First-principles data

We ran r2SCAN on BaPd₂Sn intermetallic in Pmmn, No. 59 and found that its Fermi-level density of states g(E_F) in the presence of SOC is 0.63 per eV per atom. When Hf₂Nb₂Zn intermetallic in I4/mmm, No. 139 is calculated with r2SCAN, the L* value is 78, the CIELAB a* (+ red, − green) is 5, the CIELAB b* is -2 and the C* is 6. When W₂S₃ (tungsten sulfide) in P2₁/m, No. 11 (nonmagnetic calculation) is calculated with r2SCAN+rVV10, the ρ_calc is 9.39 g cm⁻³, the cohesive energy (E_coh) is 5.82 eV per atom and the total density of states (TDOS) at E_F is 0.248 per eV per atom. When Mg₂Cd₄ZnSe₇ (magnesium cadmium zinc selenide) in R3m, No. 160 is calculated with r2SCAN, the lowest optical phonon frequency at Γ (imaginary shown as negative) is 20.78 cm⁻¹, the lattice thermal conductivity (κ_xx + κ_yy + κ_zz)/3 at 300 K is 5.164 W/(m K), the phonon thermal conductivity κ_ph in the plane normal to c at 300 K is 5.611 W/(m K), the lattice contribution to the c-axis thermal conductivity at 300 K is 4.271 W/(m K) and the average lattice thermal conductivity of the isotopically pure crystal at 300 K is 5.314 W/(m K). When L12 NbCo₃ in Pm-3m, No. 221 (uniaxial [001] strain of +0.8%) is calculated with WC, the calculated energy gap is 0.00 eV. We ran r2SCAN on Zr₅CuBi₃ intermetallic in P6₃/mcm, No. 193 and found that its L* value is 75, its CIELAB a* (+ red, − green) is 1, its CIELAB b* is 5 and its C* is 5. When Mn3Pd12Bi in P4/mmm is calculated with r2SCAN+SOC, the spin magnetization μ₀M is 0.70 T. We ran r2SCAN+rVV10 on C₉H₁₂CuN₄O₄ in P-1, No. 2 and found that its hull distance is 188 meV atom⁻¹, its cohesive energy (E_coh) is 4.75 eV per atom and its ρ_calc is 1.83 g cm⁻³. When RbC₂N₂Br in C2/m, No. 12 ((001)-plane biaxial strain: -1.5%) is calculated with G0W0+BSE, the binding energy E_bind of the lowest momentum-direct exciton is 3.051 eV, the energy of the lowest optically active exciton is 6.261 eV and the BSE refractive index at 589 nm is 1.566. When SiC in P3m1 (-3% uniaxial strain along [11-20]) is calculated with Vashishta (force field), the lowest optical phonon frequency at Γ (imaginary shown as negative) is 148.7 cm⁻¹. When the TiSe (10-10)/KPrO₂ (10-14) interface is calculated with r2SCAN+rVV10, the shortest interatomic distance across the interface is 3.17 angstrom and the interfacial dipole is 0.616 eV. We ran r2SCAN shifted to the HSE06 gap on zinc orthoarsenite in Pbam, No. 55 and found that its photon energy at which the direct absorption coefficient reaches 1 μm⁻¹ is 5.03 eV, its calculated optical absorption onset relative to E_g is 0.22 eV, its photon energy at which the direct absorption coefficient reaches 10 μm⁻¹ is 5.18 eV, its α at 589 nm (direct transitions only) is 0.00 per μm and its maximum theoretical PV efficiency for a 0.5-micrometer-thick absorber (direct absorption only) is 0.0 %. When spinel ZnFeCrO₄ in Imma, No. 74 is calculated with r2SCAN+U shifted to the HSE06 gap, the real part of the refractive index for E ∥ a at 589 nm is 2.21, the b-axis refractive index at 589 nm is 2.20 and the refractive index for 589 nm light polarised parallel to the c-axis is 2.21. Measurements on undoped Cu3V2O8 (P-1) find a band gap of 2.18 eV (powder, diffuse reflectance). We ran HSE06 on vanadium-site rhenium in α-copper(II) orthovanadate (site fraction 1/4) (remark: doubtful) and found that its calculated width of the largest electronic gap close to E_F is 0.724 eV. When CsMo₆Te₇ (cesium molybdenum telluride) in R-3, No. 148 is calculated with r2SCAN+rVV10, the elastic tensor component C15 is -4.4 GPa. We ran r2SCAN on Sr₇Ru₈O₂₄ (strontium ruthenium oxide) in P4/mmm, No. 123 and found that its bulk modulus B_0 is 185 GPa. When RhSi in P21/c is calculated with B3LYP, the calculated minimum direct band gap is 0.71 eV. When Mg on Zn's site next to a vacancy of In in InGaZnO4 in P2/m (an ordered alloy) is calculated with PBE0 (remark: Mg_Zn–v_In(-2) can rearrange into a lower defect; Mg_Zn–v_In can rearrange into a lower defect), the association energy (positive if bound) for Mg_Zn⁰ + v_In²⁻ -> (Mg_Zn-v_In)²⁻ is 0.03 eV. We ran PBEsol+D3(BJ) on wurtzite-derived Mg₂SbN₃ in Cmc2₁, No. 36 (remark: doubtful: it includes the strain energy of another functional's geometry) and found that its enthalpy of formation is -0.61 eV per atom. We ran HSE06 on Ag₃RuBr₇ (silver ruthenium bromide) in Cm, No. 8 and found that its calculated minimum direct band gap is 0.91 eV. We ran r2SCAN on a (11-20) slab of α-gallium(III) fluoride (terminated by 2 F over F, from the bulk band edges) and found that its surface electron affinity χ is 6.13 eV. When Sr₂Rh₃Sb (strontium rhodium antimonide) in P6₃/mmc, No. 194 is calculated with r2SCAN, the unscreened free-electron (Drude) plasma energy is 2.86 eV, the minimum principal-axis bare plasma energy ħω_p,min is 2.54 eV, the position of the lowest plasmon resonance is 11.46 eV, the localised surface plasmon Q factor (−ε_1/ε_2) for 633 nm light is 0.15, the total solar absorptance of an opaque surface is 41 % and the daylight transmittance of a 10 nm film is 27 %. We ran PBEsol on BaLi2GeSSe3 in P1 (remark: doubtful: it relaxed to a cell whose proportions differ from the given one's by over 8%) and found that its directional harmonic mean hole mass ⟨1/m_h*⟩⁻¹ is 0.731 mₑ. When Fe₆NiPt intermetallic in Cmmm, No. 65 is calculated with r2SCAN, the μ_0M is 2.19 T and the spin polarization of the density of states at the Fermi level is -49 %. We ran r2SCAN+U on Li₂Fe(SO₄)₂ in P2₁/c, No. 14 (evaluated at temperature T = 300 K) and found that its cubic anharmonic force as a percentage of the harmonic force at classical thermal displacements is 14, its 100 × τ_4ph⁻¹/τ_total⁻¹ for heat-carrying modes is 21 and its wave-like tunneling share of κ_L in percent is 18. We ran r2SCAN with HSE06 band edges on interstitial gallium in Ca₅Ga₆O₁₄ (calcium gallium oxide) in Cmc2₁, No. 36 (remark: further charges may be stable) and found that its ε(3+/+) − E_v is 2.88 eV and its E_c − ε(3+/+) is 2.03 eV. When CoNi4Rh2Ir in P2/m is calculated with r2SCAN, the elastic tensor component C11 is 437 GPa, the elastic tensor component C12 is 163 GPa, the elastic tensor component C13 is 132 GPa, the elastic tensor component C22 is 437 GPa, the elastic tensor component C23 is 130 GPa and the elastic tensor component C33 is 436 GPa. We ran r2SCAN+rVV10 on CuP in P-1 (no spin) and found that its average volume per atom is 15.4 Å^3/atom. We ran r2SCAN on Ba₂MgO₃ (barium magnesium oxide) in Immm, No. 71 and found that its average volume per atom is 17.6 Å^3/atom. When Ca₂Pd₂Ge (calcium palladium germanide) in Fdd2, No. 43 is calculated with r2SCAN, the bulk modulus B_0 is 66 GPa. We ran r2SCAN on double perovskite LiLa₂SbO₆ and found that its optical permittivity ε_opt is 4.14, its ionic permittivity is 17.2, its index of refraction is 2.04, its optical anisotropy Δn is 0.036, its sub-bandgap reflectance is 0.116 and its α_e is 15.7 Å³ per formula unit. Measurements on undoped Ag2CO3 (monoclinic, P21/m) find a band gap of 2.5 eV. We ran r2SCANh on carbon-site nickel in monoclinic disilver carbonate (site fraction 1/6) (remark: doubtful) and found that its calculated width of the largest electronic gap close to E_F is 0.787 eV and its net spin magnetisation per cell is 4 μB.